DFT (r2SCAN) predicts that orthorhombic CaCo5Ge3 [Cmcm] has a volume of 14.7 Å³ per atom.
DFT (r2SCAN) gives tetragonal MnAlSi [I4mm] (absolute temperature 300 K) a cubic forces at classical thermal displacements percent of harmonic of 11, a four phonon percent of heat carrying phonons scattering of 5 and a tunnelling percent of conductivity of 0.00.
r2SCAN+rVV10 gives BaSr2Eu2Cl10 [I4/mmm] a volume of 28.6 Å³ per atom.
DFT (r2SCAN) gives the (100) surface of Ni3Zn [Pm-3m] a surface energy of 2.15 J/m².
r2SCAN+SOC predicts that V5W3Pd4 [I4mm] (I4mm order with 50% unlike pairs) (remark: doubtful: it includes the strain energy of another functional's geometry) has a formation energy of -0.04 eV per atom.
DFT (r2SCAN) gives monoclinic PbTe5O11 [C2/c] an energy above hull of 1 meV/atom, a cohesive energy of 3.78 eV/atom, a density of 6.17 g/cm³ and a formation energy with spin-orbit coupling of -1.073 eV/atom. When PbTe5O11 (monoclinic) is measured, the density is 6.3 g/cm³.
DFT (r2SCAN) predicts that monoclinic ordered Sr0.5Ca0.5O2H [C2/m] has a formation energy of -2.01 eV per atom.
DFT (r2SCAN) predicts that tetragonal CuAlTeO6 [P42nm] has a mean spins with what they induce (Cu) of 1.9 μB.
PBEsol+DMFT predicts that SrMnP [P4/nmm] has a largest lasting moment of a d shell in the paramagnet of 1.657 μB and a largest instantaneous moment of a d shell of 2.448 μB.
DFT (r2SCAN) predicts that TbNiIn2 [Cmcm] has a mean on site force constant (Tb) of 90 N/m, a mean on site force constant (Ni) of 89 N/m and a mean on site force constant (In) of 107 N/m.
r2SCAN+D3(BJ)-ATM gives fcc copper (uniaxial strain ε = -1% along [001]) a resistivity times mean free path, ρλ (in the basal plane) of 6.493 10⁻¹⁶ Ω m², a resistivity times mean free path, ρλ (along c) of 6.521 10⁻¹⁶ Ω m², an energy relative to the unstrained cell of 0.154 meV/atom and a uniaxial stress, positive in tension of -0.526 GPa.
DFT (r2SCAN) gives monoclinic Ca2B5O9Cl·H2O [Cc] a nearest neighbours (H–O) of 0.96 Å, a nearest neighbours (B–O) of 1.35 Å, a nearest neighbours (H–Cl) of 2.27 Å and a nearest neighbours (Ca–O) of 2.37 Å.
SCAN+rVV10 gives In2S3 [C2/m] a volume of 22.7 Å³ per atom. Measurements on In2S3 (R-3c) find a volume of 21.83 Å³/atom (diffraction).
DFT (r2SCAN) predicts that hexagonal Mg2TiZn6 [P6/mmm] has a magnetisation of 0.11 T and a spin polarisation at Fermi level of -18 %.
DFT-PBEsol predicts that monoclinic Sn3Ge4SeTe6 [C2/m] has a volume of 27.4 Å³ per atom.
DFT (r2SCAN) predicts that Sc2SbS [R-3m] has a permittivity at 633 nm (ε1) of 4.8 and a permittivity at 633 nm (ε2) of 10.
DFT (r2SCAN) predicts that Nb2CoIrNi8 [P-4m2] (1 + 1 superlattice) has a net magnetic moment of 0.35 μB per atom.
hybrid DFT (HSE06) gives triclinic C20H14Br2O2 [P-1] a theoretical band gap of 3.88 eV.
DFT (r2SCAN) gives Y4NiZn3 [P4/mmm] a plasma frequency of 3.81 eV, a rms Fermi velocity of 4.00 ×10⁵ m/s, a resistivity times mean free path of 14.5 ×10⁻¹⁶ Ω m², a lowest plasma frequency of 3.29 eV, a highest plasma frequency of 4.05 eV and a resistivity times mean free path along best axis of 13.2 ×10⁻¹⁶ Ω m².
DFT (r2SCAN) gives a (20-21) slab of hexagonal lutetium monosulfide (LuS) [P-6m2] a surface energy of 1.13 J/m².
r2SCAN+U gives Ni2Cr2Ge2O9 [P-3c1] (remark: the magnetic order is undecided) a largest atomic moment of 2.42 μB, a magnetisation of 0.16 T and a lead of parallel spins over the best other order of -39 meV per magnetic atom.
rigid-ion Morse (force field) predicts that hexagonal Mg2Sc2O5 [P63/mmc] (uniaxial strain ε = -1.5% along [1-100]) has an energy relative to the unstrained cell of 0.856 meV/atom and a uniaxial stress, positive in tension of -1.430 GPa.
rigid-ion Morse (force field) gives beta-Al2TiO5 [Cmcm] (remark: doubtful: it relaxed to a cell whose proportions differ from the given one's by over 8%) a shear modulus (Hill average) of 86.97 GPa, a Young's modulus (Hill average) of 225.6 GPa, a Poisson's ratio (Hill average) of 0.297, a longitudinal speed of sound in a polycrystal of 9.034 km/s, a transverse speed of sound in a polycrystal of 4.854 km/s and an elastic Debye temperature of 743.5 K. As measured, it has a Young's modulus of 18 GPa (300 to 1260 K, mean over range, likely microcracked ceramic) and a Poisson's ratio of 0.3 (300 to 1260 K, mean over range, likely microcracked ceramic).
DFT (r2SCAN) gives cubic Sc11Ir4 [Fm-3m] a work of adhesion to Cu(111) by r2SCAN of 2.56 J/m².
HSEsol gives triclinic Cd31SnSe24S8 [P1] a volume of 27.3 Å³ per atom.
DFT (r2SCAN) gives orthorhombic Zr2AuZn [Amm2] a colour CIELAB (L*) of 75, a colour CIELAB (a*) of 1, a colour CIELAB (b*) of 5 and a colour CIELAB (C*) of 5.
DFT (r2SCAN) gives orthorhombic Ba2Au5Ga4 [Fmmm] an electrons per atom (filled shells, Ga 4p) of 2.5 and a band centre from the Fermi level (filled shells, Ga 4p) of -3.25 eV.
DFT (r2SCAN) predicts that tetragonal Ti5ZnAl2 [I4/mmm] has a states at the Fermi level of 0.97 per eV per atom.
PET-OMAD-S (machine-learned potential) predicts that hexagonal NaBrF2 [P63/mmc] (8 GPa) has a lowest optical phonon at the zone centre (negative if imaginary) of -68.62 cm⁻¹.
DFT (r2SCAN) predicts that hexagonal Nb2AlB6 [P6/mmm] has an absorption of a small sphere in water (400 to 700 nm) of 13 μm²/μm³ and an absorption of a small sphere in water (700 to 1350 nm) of 5.3 μm²/μm³.
DFT (r2SCAN) gives La3Rh9Sn3Si2 [P-62m] a mean Bader basin volume (La) of 19.1 Å³, a mean Bader basin volume (Rh) of 18.8 Å³, a mean Bader basin volume (Sn) of 18.1 Å³ and a mean Bader basin volume (Si) of 11.2 Å³.
hybrid DFT (HSE06) gives hexagonal ScAlCO [P63mc] (uniaxial strain ε = -0.8% along [1-100]) a theoretical smallest direct gap of 3.453 eV.